compound, symmetry, theory, remark, net spin moment [μB per atom], observed
hexagonal CrNb3S6, No. 182, r²SCAN, -, 0.30, "saturation moment per atom = 0.32 μB (hexagonal Nb3CoS6 type, single crystal, 2 K, SQUID magnetometry)"
monoclinic manganese molybdate, No. 15, rVV10, not the ground state, 0.83, -
MnCoAlB2, Amm2, r²SCAN, -, 0.00, -
tetragonal copper sulfate, No. 112, r²SCAN+U, -, 0.00, -